Calculated properties

Calculations on NaCoNi2O6 (C2/m) with LDA+U (remark: doubtful) yield a hole mass (harmonic mean over directions) of 2.371 m_e.
With r2SCAN+rVV10, we obtain for rhombohedral FrAmBr6 (R-3m, No. 166) a calculated least direct gap of 0.28 eV and a calculated band gap with spin-orbit coupling of 0.20 eV.
With r2SCAN, we obtain for cubic NbMoMn4 (F-43m, No. 216) an interband ε2 (3 eV) of 24 and an interband ε2 (5 eV) of 11.
Calculations on Y2MgRh4As3 (P-4m2) with r2SCAN yield a plasma frequency of 3.12 eV, a rms Fermi velocity of 4.19 ×10⁵ m/s, a resistivity times mean free path of 22.0 ×10⁻¹⁶ Ω m², a lowest plasma frequency of 2.88 eV, a highest plasma frequency of 3.23 eV and a resistivity times mean free path along best axis of 20.8 ×10⁻¹⁶ Ω m².
With LDA, we obtain for monoclinic ZnAl2SnN4 (Pm, No. 6) an energy of formation of -0.95 eV/atom.
Calculations on tetragonal V4MoAl (P4/mmm, No. 123) with r2SCAN yield a mean Bader basin volume (V) of 12.9 Å³, a mean Bader basin volume (Mo) of 18.1 Å³ and a mean Bader basin volume (Al) of 15.8 Å³.
With r2SCAN+rVV10 with HSE06 band edges, we obtain for Pr_i in hexagonal PrErH2Cl4 (P-6m2, No. 187) a unpaired electrons outside 4f shells (charge +3) of 0.00, a unpaired electrons outside 4f shells (charge +2) of 1, a unpaired electrons outside 4f shells (charge +1) of 0.00 and a unpaired electrons outside 4f shells (charge 0) of 1.
Calculations on monoclinic Sr2SnPbO6 (Cm, No. 8) with r2SCAN (remark: doubtful) yield a hole mass (harmonic mean over directions) of 1.791 m_e.
Calculations on 2H-copper aluminum dioxide with r2SCAN yield a highest polar longitudinal frequency of 881 cm-1.
Calculations on thiourea (CH4N2S) (Pnma) with HSE06+D3 yield a lattice constant a of 7.442 Å, a lattice constant b of 8.490 Å, a density of 1.461 g/cm³, a mean distance to the nearest neighbour of 1.139 Å, a shortest distance from S to its first shell of neighbours of 1.703 Å and a longest distance from S to its first shell of neighbours of 1.703 Å. Experiment gives it a = 7.657, b = 8.588, c = 5.485 Å (diffraction, on the paper's own axes).
With r2SCAN, we obtain for HgZnSn2Sb4 (C2) a volume of 33.2 Å³/atom.
Calculations on orthorhombic FeNi4Rh (Amm2, No. 38) with r2SCAN yield an elastic constant (C44) of 78.7 GPa, an elastic constant (C55) of 76.7 GPa and an elastic constant (C66) of 68.7 GPa.
Calculations on holes in NiP (Pbca) with HSE06 + SOC yield a Seebeck coefficient at 900 K (doping 1e+18 per cm³) of -5 μV/K, a Seebeck coefficient at 900 K (doping 1e+19 per cm³) of -5 μV/K, a Seebeck coefficient at 900 K (doping 1e+20 per cm³) of -4 μV/K and a Seebeck coefficient at 900 K (doping 1e+21 per cm³) of 4 μV/K.
Calculations on orthorhombic Y3GaTe2 (Immm, No. 71) with HSE06 yield a calculated band gap of 0.00 eV.
Calculations on monoclinic HfVO4 (C2/m, No. 12) with HSE06 yield a calculated least direct gap of 3.09 eV and a calculated band gap with spin-orbit coupling of 3.04 eV.
With HSE06, we obtain for rhombohedral BaRu3O12 (R3c, No. 161) a sizes of the largest moments within atomic spheres (Ru) of 0.26 μB.